Calculated properties

Formula & Space group & Case & Functional & Remark & Result & experiment \\
\hline
KAg8Mn4Cl24 & C2/m & - & r2SCAN+U+rVV10 & - & heat of formation -0.93 eV per atom & - \\
Ti₃LuH₈ & Pm3̄m & - & GGA-PBE & - & B_0 124 GPa & - \\
FeSe (iron monoselenide) & P4/nmm & free-standing 2D crystal, 1 ML & DFT-LDA & doubtful & cleavage energy 0.40 J m⁻² & - \\
Ba₂NCl & R3̄m & - & HSE & - & heat of formation -1.40 eV per atom & - \\
CuAl & P3m1 & - & PET-OMAD-S (machine-learned potential) & - & V/N 13.5 Å³/atom & CuAl (C2/m): volume = 14.03 Å³/atom (diffraction) \\
MgFe2O4 & Cmcm & - & r2SCAN+U & - & heat of formation -2.01 eV per atom & MgFe2O4 (Fd-3m): formation enthalpy = -349.9 kcal/mol, or -2.168 eV/atom (298 K) \\
hexagonal Li3P & P63/mmc & +1.5% biaxial strain in the (11-20) plane, other dimensions held & GGA-PBEsol & - & harmonic mean of the directional hole effective masses 0.599 m_0; elastic strain energy 2.091 meV per atom; average of the two in-plane principal stresses (tension taken as positive) 1.494 GPa & - \\
Zr2Se3S3 & Pm & - & a calculation of effective masses (r2SCAN on HSE06+D3's structure, without spin-orbit coupling) & - & lightest principal electron mass 0.18 m_0; maximum directional electron effective mass 2.42 m_0; electron DOS mass 0.77 m_0; splitting between the lowest and next conduction bands at the conduction band minimum 0.59 eV; minimum energy separation to the next conduction band for states near the CBM 0.44 eV; magnitude of the exchange splitting of the conduction band edge 0.00 eV & - \\
Nb₆Sb₄Te₃Se₇ & R3m & - & a learned potential, on a structure that the potential relaxed and DFT didn't & - & V_MLIP (MLIP-relaxed geometry, not DFT-relaxed) 21.16 Å³/atom; MLIP formation energy (MLIP-relaxed structure, no DFT relaxation) -0.647 eV per atom; ΔE_MLIP vs. competing phases (MLIP-relaxed, not DFT-relaxed) 87 meV per atom & - \\
V₂TiCN₂ & P6̄m2 & lattice fixed to that of TiW₂CN₂ & r²SCAN & - & density of states within about 0.2 eV of the Fermi energy 0.407 states/eV per atom; spin polarization around the Fermi energy -61.19 %; largest atomic spin magnetic moment 0.526 μB & - \\
KAu2GeTe4 & I-42m & - & r²SCAN & - & heat of formation -0.26 eV per atom & - \\
alpha-BIBO & - & - & HSE & - & theoretical bandgap 4.88 eV & band gap = 4.55 eV (single crystal) \\